| crystal | symmetry | case | method | volume [Å³ per atom] | experiment |
|---|---|---|---|---|---|
| HfIrCu | Cmcm | - | LDA | 15.4 | - |
| stannite Cu₂CdGeSe₄ | - | -4.5% biaxial strain in the (100) plane | r2SCAN | 22.3 | - |
| Hg₂SnGeAs₃P | P1 | - | MACE-MPA-0+D3(BJ) (machine-learned potential) | 25.7 | - |
| YTlSe₂ | P6₃/mmc | +2% biaxial strain in the (0001) plane | PET-OMat-S (machine-learned potential) | 30.3 | - |
| MgIn₂Ga₆ | P6/mmm | - | r2SCAN | 21.4 | - |
| SrLa₇Cu₃ZnO₁₆ | P1 | - | r2SCAN | 13.5 | - |
| Cr₂P | Pnma | - | r2SCAN | 12.8 | Cr2P (Imm2): volume 12.10 Å³/atom (diffraction) |
| SnWMoSe₆ | Cm | - | r2SCAN+rVV10 | 22.6 | - |